Simulation summary

| Compound | Space group | Case | Method | Remark | Result | experimental value |
|---|---|---|---|---|---|---|
| Pd2AgGa | I4/mmm | - | r2SCAN | - | calculated density 10.68 g cm⁻³; energy relative to competing phases 88 meV per atom; E_coh per atom 3.87 eV atom⁻¹; density of states at the Fermi level 0.23 per eV per atom | - |
| NaTiO(AsO4) | Cc | - | r2SCAN | - | net magnetic moment μ 0.00 μB per atom | - |
| L12 YPt3 | - | - | PBE | - | electronic DOS in a window of about ±0.2 eV centered on the Fermi energy 0.695 states/eV per atom; average Fermi velocity 3.989 10⁵ m/s | - |
| FeGa2S4 | I-42m | - | r2SCAN+rVV10 | - | B0 52 GPa | - |
| B1 LaP | - | -1.5% uniaxial strain along [001] | PBE | - | electronic DOS in a window of about ±0.2 eV centered on the Fermi energy 0.106 states/eV per atom | - |
| BaSrHf2O6 | Pmm2 | - | PBEsol | - | computed lowest direct bandgap 3.957 eV | - |
| MnSiP | Aea2 | - | r2SCAN | - | electronic part of the relative permittivity (εel) 21.71; lowest zone-center optical phonon frequency 188 cm-1; top of the phonon spectrum at Γ with the LO–TO correction applied 531 cm-1 | - |
| Li2TiTeO6 | Pnn2 | - | HSE06 | - | E_form -2.06 eV atom⁻¹ | - |
| Ba5Ga | P4/mmm | - | r2SCAN | - | largest local moment 0.23 Bohr magnetons; Js 0.00 T; magnitude of the spin polarisation of the Fermi-level density of states 37 %; energy gain of the FM state over the most stable alternative spin configuration 96.5 meV per magnetic atom | - |
| ScCuSn | F-43m | - | PET-MAD-S 1.6 (machine-learned potential) | - | B0 85 GPa | - |
| brannerite-type ZnV2O6 | C2/m | - | r2SCAN | - | electronic part of the relative permittivity (εel) 5.62 | - |
| LiTa2O5(OH) | P1 | - | r2SCAN+rVV10 | - | computed Eg (direct) 3.94 eV | - |
| PbFCl-type CaHBr | - | - | HSE06+D3 | - | computed VBM–CBM gap 4.98 eV | - |
| InAl2P3 | P3m1 | -1.2% biaxial strain in the (0001) plane | PBEsol | - | hole eff. mass (directional harmonic avg.) 0.302 m0; strain energy per atom 3.367 meV per atom; average in-plane stress (tensile positive) -2.071 GPa | - |
| Sr2CuO2I | R-3m | - | r2SCAN+rVV10 | - | calculated density 4.67 g cm⁻³; energy relative to competing phases 35 meV per atom; E_coh per atom 4.69 eV atom⁻¹ | - |
| KNaSe2S | P21 | - | r2SCAN+rVV10 | - | static dielectric constant 11.2 | - |
| Sr2Pr2NiCrO8 | Amm2 | - | r2SCAN+U | 4f moments left out | net magnetic moment μ 0.29 μB per atom | - |
| LiBe2AlO4 | P-3m1 | - | r2SCAN | - | cell volume per atom 7.5 Å3/atom | - |
| SnSb2Te4 | - | sheet, two layers, parallel, Te over Te | rVV10 | - | bilayer E_bind per unit area 0.249 J/m² | - |
| CuInSiTe4 | I-4 | - | r2SCAN+rVV10 | - | calculated density 5.67 g cm⁻³; E_coh per atom 3.31 eV atom⁻¹ | - |
| KCr3S5 | P21/m | - | r2SCAN | - | cell volume per atom 19.3 Å3/atom | - |
| SnPbGe2 | P-4m2 | -1.5% biaxial strain in the (110) plane, other dimensions held | MACE-MPA-0 (machine-learned potential) | - | strain energy per atom 3.580 meV per atom; average in-plane stress (tensile positive) -1.343 GPa | - |
| rhombohedral KNbO3 | R3m | at 2 GPa | HSE06@PBE | - | computed VBM–CBM gap 3.92 eV | - |
| C15 ZrZn2 | Fd-3m | - | PET-MAD-S 1.6 (machine-learned potential) | - | cell volume per atom 16.4 Å3/atom | volume = 16.86 Å³/atom (diffraction) |